Simulation summary

| crystal | space group | case | method | volume [Å³ per atom] | measured |
|---|---|---|---|---|---|
| Ca₅MgIn₄ | P4/mmm | - | DFT-r2SCAN | 28.8 | - |
| CrTa2O6 | P21/c | - | r²SCAN+U | 11.6 | volume = 11.64 Å³/atom (diffraction) |
| Sr6P3N | R-3 | - | DFT-r2SCAN | 31.7 | - |
| AgAlO2 | P31m | - | DFT-r2SCAN | 15.0 | AgAlO2 (P63/mmc): volume = 11.09 Å³/atom (diffraction) |
| CsRb₃Zn₂Pb₂ | Pm | - | DFT-r2SCAN | 41.8 | - |
| rutile tin(IV) oxide | - | +2.4% biaxial strain in the (110) plane | rigid-ion Morse (force field) | 12.4 | unstrained SnO2 (P42/mnm): volume = 11.92 Å³/atom (diffraction) |
| CuInZrTe₃ | P2₁/m | - | r²SCAN+rVV10 | 28.2 | - |
| La₆Ir₃In | P2₁/m | - | DFT-r2SCAN | 30.9 | - |